Calculations on C13H23ClO (P21, monoclinic) with r2SCAN + spin-orbit coupling yield a valence-band spin-splitting energy of 0.00 meV and a CB spin splitting of 0.00 meV.
Calculations on alpha-BeCl2 with r2SCAN+rVV10 yield a modulus of rigidity of 8.2 GPa, an E-modulus of 20.5 GPa, a Poisson's ratio σ of 0.25, a mass density of 2.04 g/cm3, a bulk modulus of 11.2 GPa and a universal anisotropic index of 3.8. When BeCl2 (Ibam) is measured, the density is 1.9 g/cm³ (orthorhombic).
With r2SCAN+rVV10 with HSE06 band edges, we obtain for a Cu interstitial defect in Te (R-3, rhombohedral) (remark: further charges may be stable) a transition level ε(+/−) measured from the VBM of 0.50 eV and a transition level ε(+/−) measured down from the CBM of 0.39 eV.
Calculations on Ir2VGa (P4/mmm, tetragonal) with r2SCAN yield a mean Bader charge on iridium atoms of -1.03 e, a mean Bader charge on vanadium atoms of 1.28 e and a mean Bader charge on gallium atoms of 0.77 e.
Calculations on ZnMnSi2O6 (C2/c) with r2SCAN+U yield a Pugh's ratio B/G of 1.77, a longitudinal sound velocity of 6.62 km s⁻¹, a transverse speed of sound of 3.76 km s⁻¹, an average speed of sound of 4.18 km s⁻¹, a Θ_D of 551 K and a minimum lattice thermal conductivity of 1.5 W/(m·K).
Calculations on Y2LaInO (P4/mmm, tetragonal) (constrained to the Y2ScInO lattice) with PBEsol yield an average DOS within approximately ±0.2 eV of the Fermi level of 0.461 states/eV per atom, a direction-averaged Drude plasma frequency of 4.217 eV, an ab-plane unscreened plasma frequency of 4.334 eV, a Drude plasma energy ħω_p along the c axis of 3.972 eV, a bulk resistivity × MFP, directional mean of 15.66 10⁻¹⁶ Ω m² and a bulk resistivity × MFP, basal plane of 14.69 10⁻¹⁶ Ω m².
Calculations on Y6P2Se3S (C2/m, monoclinic) with r2SCAN yield a spectral reflectance R(λ) at 450 nm of 18 %, a spectral reflectance R(λ) at 550 nm of 10 %, a spectral reflectance R(λ) at 633 nm of 46 % and a spectral reflectance R(λ) at 650 nm of 52 %.
Calculations on GeTeSe (P21/m, monoclinic) with vdW-DF3-opt2 yield a volume per atom of 26.8 Å3/atom.
Calculations on a Pm-3m ZrIr3(100)/I4/mmm ZrAl3(001) junction with r2SCAN+rVV10 yield an interface separation energy of 7.10 J/m², a minimum atom–atom distance between film and substrate of 2.48 angstrom and a work function of the film minus that of the substrate of 0.89 eV.
Calculations on Ca2MgTeO6 (P21/c, monoclinic) with r2SCAN yield a Fröhlich coupling constant α for electrons of 2.34, a polaronic binding energy of a conduction electron of 164 meV, an electron polaron mass of 0.93 m₀ and an average LO phonon energy of 68 meV.
With r2SCAN+rVV10 shifted to the HSE06 gap, we obtain for C4H3AgN2O (P21/c, monoclinic) a lowest photon energy with direct absorption coefficient α_dir ≥ 1 μm⁻¹ of 4.03 eV, a calculated blueshift of the absorption onset from the bandgap of 0.24 eV, a lowest photon energy with direct absorption coefficient α_dir ≥ 10 μm⁻¹ of 4.30 eV, an optical absorption coefficient for vertical transitions at a wavelength of 589 nm of 0.00 per μm and a photovoltaic efficiency limit of a 0.5 μm film from direct optical transitions of 0.0 %.
Calculations on amorphous Ga51Ge29W20 oxide with r2SCAN+rVV10 (remark: a learned potential made the glass; the cells have voids) yield an average Z*(Ga) of 3.08 e, an average Z*(Ge) of 3.40 e, an average Z*(O) of -1.80 e and an average Z*(W) of 4.77 e.
With r2SCAN+rVV10, we obtain for ML PdS2 in contact with Bi(0001) an unrelaxed work of separation W_sep of 0.364 J/m², an interlayer spacing at the contact of 2.78 angstrom, a contact work function of 4.16 eV and a vacuum-level shift ΔE_vac upon sheet adsorption of 0.291 eV.
Calculations on Er2Cu3Si (Pmm2) with r2SCAN yield a bulk modulus B_0 of 98 GPa.
Calculations on Cr5B6 (Cmmm, orthorhombic) (partner: MgO(001)) with r2SCAN yield a r²SCAN work of adhesion W_ad with MgO(001) of 2.20 J/m² and a r2SCAN ratio of work of adhesion on MgO(001) to work of cohesion of 0.38.
With r2SCAN, we obtain for Rh4Ir4Pt5 (I4/m, tetragonal) an interband imaginary permittivity ε″ at 3 eV of 14 and an interband imaginary permittivity ε″ at 5 eV of 4.3.
With r2SCAN, we obtain for CaLaPt5Ge2 (P4/mmm, tetragonal) a ρλ product along the least favorable axis of 33.5 ×10⁻¹⁶ Ω m².
Calculations on Mg8Ag6AlIn (I4/mmm, tetragonal) with LDA (remark: doubtful: it includes the strain energy of another functional's geometry) yield an enthalpy of formation of -0.20 eV atom⁻¹.
With MACE-MPA-0 (machine-learned potential), we obtain for Ba2TlNbO6 (R-3, rhombohedral) a volume per atom of 15.7 Å3/atom.
Calculations on WTa2Co (R-3m, rhombohedral) with PBEsol+DMFT yield a calculated bandgap energy of 0.00 eV.
With r2SCAN+rVV10 with HSE06 band edges, we obtain for Fm-3m GeTe(110) covered by Cmce Ga(111) (remark: this method failed a lab check: a barrier's change between two metals on one substrate) an n-SBH of 0.29 eV and a p-SBH of -0.01 eV.
Calculations on Sr2PbO4 (Pbam) with r2SCAN yield a distance to the convex hull of 0.0 meV atom⁻¹, an E_coh of 4.81 eV atom⁻¹, a mass density of 6.75 g/cm3 and a ΔH_f (incl. SOC) of -2.237 eV atom⁻¹. Experiment gives Sr2PbO4 (Pbam) a formation enthalpy of -1565 kJ/mol, or -2.317 eV/atom (powder, 298.15 K, isoperibol solution calorimetry in 6M HCl).
Calculations on the Si0.375Ge0.5625Sn0.0625/Ge heterojunction on Ge(001) with HSE06 + spin-orbit coupling yield a ΔE_c (second layer relative to the first layer) of 0.114 eV, a ΔE_v (first layer relative to the second layer) of -0.174 eV, a calculated band gap of the first layer of 0.775 eV and a calculated band gap of the second layer of 0.716 eV.
With r2SCAN with HSE06 band edges, we obtain for vanadium replacing Mg in MgCN2 (R-3m, rhombohedral) (at the allowed chemical potentials that minimize its formation energy) a defect formation energy at the valence band maximum (q = 0) of 2.35 eV, a defect formation energy at the valence band maximum (q = -1) of 7.69 eV and a defect formation energy at the valence band maximum (q = -2) of 11.79 eV.